* TiCoAg2 [P4mm]: PBEsol electron-phonon resistivity at 300 K 39.2 μΩ cm
* In3N2As [P3m1]: PBEsol electron-phonon resistivity at 300 K 58.7 μΩ cm
* B2 RuAl [Pm-3m], at 5 GPa: r2SCAN electron-phonon resistivity at 300 K 6.4 μΩ cm; vs experiment: RuAl (Pm-3m) at ambient pressure: resistivity = 14.3 μΩ cm (polycrystal, 300 K, van der Pauw)
* HfTi2Os3 [P4/mmm]: r2SCAN electron-phonon resistivity at 300 K 4.8 μΩ cm
* SrRh2Ga2 [I4/mmm]: r2SCAN electron-phonon resistivity at 300 K 31.2 μΩ cm
* Th2SbP [R-3m]: r2SCAN electron-phonon resistivity at 300 K 37.8 μΩ cm
* cubic ZrC: r2SCAN electron-phonon resistivity at 300 K 18.1 μΩ cm; vs experiment: resistivity = 68 μΩ cm
* B2 YMg [Pm-3m]: PBEsol electron-phonon resistivity at 300 K 46.8 μΩ cm
* YMgCd2 [Fm-3m]: PBEsol electron-phonon resistivity at 300 K 11.3 μΩ cm
* Lu3Si3B2H [P-62m]: PBEsol electron-phonon resistivity at 300 K 31.1 μΩ cm
* ZrTi2O [Cmmm]: PBEsol electron-phonon resistivity at 300 K 28.1 μΩ cm
* ZrTi3N4 [P4/mmm]: PBEsol electron-phonon resistivity at 300 K 20.9 μΩ cm
* SrGa4 [I4/mmm]: r2SCAN electron-phonon resistivity at 300 K 19.1 μΩ cm
* face-centered cubic Ti, +0.8% biaxial strain in the (111) plane: r2SCAN electron-phonon resistivity at 300 K 41.5 μΩ cm; vs experiment: unstrained Ti (phase not stated): resistivity = 42 μΩ cm (273 K, bulk metal)
* InBi [P4/nmm]: r2SCAN electron-phonon resistivity at 300 K 48.0 μΩ cm; vs experiment: resistivity = 100 μΩ cm
* L10 TiAl, at 2 GPa: PBEsol electron-phonon resistivity at 300 K 19.0 μΩ cm; vs experiment: TiAl (phase not stated) at ambient pressure: resistivity = 48.5 μΩ cm (fused sample)
* NaLi2CdTl2 [P4/mmm]: r2SCAN electron-phonon resistivity at 300 K 17.4 μΩ cm
* Zr2Ge2SbTe [P4mm]: r2SCAN electron-phonon resistivity at 300 K 33.3 μΩ cm
* Zr3Re3SiP2 [P-62m]: PBEsol electron-phonon resistivity at 300 K 48.7 μΩ cm
* CaOs2Si2 [I4/mmm]: PBEsol electron-phonon resistivity at 300 K 20.6 μΩ cm
* L12 ScAl3, on the lattice of ScGa3: r2SCAN electron-phonon resistivity at 300 K 6.1 μΩ cm
* TiHfCO [P4/mmm]: PBEsol electron-phonon resistivity at 300 K 19.2 μΩ cm
* Pt4AlSi [P4/nmm]: r2SCAN electron-phonon resistivity at 300 K 2.8 μΩ cm
* VB2 [P6/mmm], on the lattice of TaB2: r2SCAN electron-phonon resistivity at 300 K 27.8 μΩ cm; vs experiment: unstrained VB2 (P6/mmm): resistivity = 16 μΩ cm